Simulation summary

We ran r2SCAN+rVV10 on a neutral Cu interstitial defect in MnCr2GeS6 in R3 (relative to the pure elements, supercell of 30 atoms) and found that its E_f is 0.26 eV.
We ran r2SCAN+rVV10 on cubic LiI(100) on top of cubic Si(100), fit 3 and found that its shortest nearest-neighbor distance across the interface is 2.58 Å and its potential step due to the interface dipole is -1.44 eV.
When Ba2NbVO6 in I4/mmm is calculated with r2SCAN+U and HSE06, the ωLO,max is 713 cm^-1.
When B33 HfPt in Cmcm is calculated with vdW-DF2, the volume per atom is 20.4 Å^3/atom. As measured, HfPt (Pm-3m) has a volume of 16.85 Å³/atom (diffraction).
When MgIrCuAl in F-43m is calculated with r2SCAN meta-GGA, the ε2 at 0.5 eV excluding the intraband (Drude) term is 41, the ε2 at 0.75 eV excluding the intraband (Drude) term is 53, the ε2 at 1 eV excluding the intraband (Drude) term is 35, the ε2 at 1.25 eV excluding the intraband (Drude) term is 19, the ε2 at 1.5 eV excluding the intraband (Drude) term is 8.6 and the ε2 at 2 eV excluding the intraband (Drude) term is 8.1.
We ran r2SCAN with HSE06 band edges on Sn on Sr's site in SrSn(PO4)2 in C2/c (in the growth that favours it most) (remark: further charges may be stable) and found that its E_f(q = +2, EF = E_VBM) is -2.49 eV, its E_f(q = +1, EF = E_VBM) is -1.04 eV and its E_f(q = 0, EF = E_VBM) is 0.47 eV.
When Ca4AsTe2Cl in I4/mmm is calculated with r2SCAN meta-GGA, the direction-averaged hole mass mh (harmonic mean) is 0.743 m_0.
We ran r2SCAN+rVV10 on MgGa2Te2Se2 in P1 and found that its Te a-axis RMS displacement at 298 K is 0.116 Å, its rms displacement of Te along the b axis at 298 K is 0.113 Å, its r.m.s. amplitude of thermal vibration of Te along the c-axis at T = 298 K is 0.118 Å, its Se a-axis RMS displacement at 298 K is 0.113 Å, its rms displacement of Se along the b axis at 298 K is 0.117 Å and its r.m.s. amplitude of thermal vibration of Se along the c-axis at T = 298 K is 0.109 Å.
When V2IrPd3 in Pmm2 is calculated with r2SCAN meta-GGA, the relative change in magnetic moment per unit volumetric strain, (dM/M)/(dV/V) is 4.50 and the bulk modulus B is 202 GPa.
We ran r2SCAN+rVV10 on cubic Cu(111) on top of orthorhombic LaAsTe(101) (remark: this method failed a lab check: work of separation) and found that its W_sep is 1.15 J/m².
When HfTi3C2N2 in R-3m is calculated with PET-OMat-S (machine-learned potential), the Hill-averaged shear modulus GH is 169.6 GPa, the polycrystalline Young's modulus (Hill) is 415.1 GPa, the elastic stiffness c11 is 479.6 GPa, the elastic stiffness c12 is 139.8 GPa, the elastic stiffness c13 is 139.6 GPa and the elastic stiffness c33 is 459.2 GPa.
We ran r2SCAN meta-GGA on Na2SrMg(PO4)2 in C2/c (at 300 K) and found that its κ_lat is 1.9 W/m-K, its κL (isotopically pure) is 1.9 W/m-K, its lattice thermal conductivity at a grain size of 100 nm is 1.7 W/m-K, its phonon thermal diffusivity is 0.74 mm²/s and its isochoric volumetric heat capacity is 2.53 MJ/(m³ K).
When Rb3PaGe2O8 in P-3m1 is calculated with r2SCAN meta-GGA, the formation energy per atom is -2.40 eV/atom.
When Y7Co6Sn23 in P-3m1 is calculated with r2SCAN meta-GGA, the C11 is 148 GPa, the C12 is 40.9 GPa, the C13 is 52.9 GPa, the C33 is 159 GPa, the C44 is 55.2 GPa and the C14 is 1.5 GPa.
We ran r2SCAN meta-GGA on Au8GaSb2 in C2/m and found that its distance between the nearest gold and gallium atoms is 2.59 Å, its distance between the nearest gold and antimony atoms is 2.68 Å and its Au–Au nearest-neighbor distance is 2.79 Å.
When BeAs2 in C2/c is calculated with r2SCAN meta-GGA, the ωLO,max is 599 cm^-1.
When Na incorporated on the Si sublattice in hexagonal YSi2 (dopant: Na, 4.17%) is calculated with HSE03, the DOS within ~0.4 eV of EF is 0.419 states/eV per atom.
We ran MS2 on ZnWO4 in P2/c and found that its theoretical direct gap Eg^dir is 3.13 eV.
We ran HSE06 hybrid DFT on KIn3Al4Se8 in P1 and found that its theoretical direct gap Eg^dir is 1.99 eV and its theoretical band gap with SOC is 1.73 eV.
When electrons in rhombohedral Ca3SiO5 in R3m is calculated with HSE06+SOC, the maximum power factor per unit relaxation time (PF/τ) at room temperature is 2.8 ×10¹⁰ W/(m K² s), the maximum power factor per unit relaxation time (PF/τ) at 600 K is 7.9 ×10¹⁰ W/(m K² s) and the maximum power factor per unit relaxation time (PF/τ) at 900 K is 14 ×10¹⁰ W/(m K² s).
We ran rev-vdW-DF2 on WO2 in Fm-3m and found that its formation energy per atom is -1.61 eV/atom. As measured, WO2 (monoclinic, P21/c) has a formation enthalpy of -590 kJ/mol.
When Y3MnAl3Si2 in P-62m is calculated with r2SCAN meta-GGA, the formation energy per atom is -0.67 eV/atom.
We ran r2SCAN meta-GGA on TiMnIrSi in F-43m and found that its B0 is 258 GPa.
We ran r2SCAN meta-GGA on Mg3Rh2 in P4/mbm and found that its EFG Vzz (Rh) is 2.61 ×10²¹ V/m² and its ηQ(Rh) is 0.04.
We ran r2SCAN+rVV10 on Sb2SeS2 in Pnma and found that its per-atom electron population of the occupied Sb(5s) states is 1.9, its Sb 5s-band center vs. VBM (occupied states) is -8.78 eV, its per-atom electron population of the occupied Sb(5p) states is 2.4, its per-atom electron population of the occupied Se(4p) states is 4.4, its Se 4p-band center vs. VBM (occupied states) is -2.59 eV and its per-atom electron population of the occupied S(3p) states is 4.6.
When Bi incorporated on the Cd sublattice in wurtz-stannite Ag2CdSiS4 (1 of 4 replaced) is calculated with TASK, the total spin moment per cell is 0.993 μB and the largest local magnetic moment (spin contribution) is 0.448 μB.
We ran r2SCAN meta-GGA on Zn2TeS in Cm and found that its average Zn Bader charge is 0.79 e, its average Te Bader charge is -0.61 e and its average S Bader charge is -0.96 e.
We ran r2SCAN meta-GGA on EuC2 in C2/c and found that its theoretical band gap Eg is 0.00 eV.
When amorphous Ge33Ti27Si24Ta16 oxide is calculated with r2SCAN+rVV10 (remark: a learned potential made the glass), the average Ge Born effective charge Z* is 3.61 e, the average O Born effective charge Z* is -1.97 e, the average Si Born effective charge Z* is 3.60 e, the average Ta Born effective charge Z* is 5.42 e and the average Ti Born effective charge Z* is 4.24 e.
When Mn4FeO8 in C2/m is calculated with r2SCAN+U, the valence band effective density of states Nv at room temperature is 2.1e+19 cm⁻³, the spacing between the uppermost valence band and the next one of like spin is 1.80 eV and the absolute energy difference between the majority- and minority-spin VBMs is 1.02 eV.
We ran r2SCAN meta-GGA on CsInTe in P3m1 and found that its direction-averaged hole mass mh (harmonic mean) is 0.684 m_0 and its maximum phonon frequency at Γ (simulation cell) is 127.8 cm^-1.
When Mg on Li's site in LiBaAs in P-6m2 is calculated with r2SCAN+rVV10 with HSE06 band edges, the number of unpaired electrons in the +1 charge state is 0.00 and the number of unpaired electrons in the 0 charge state is 1.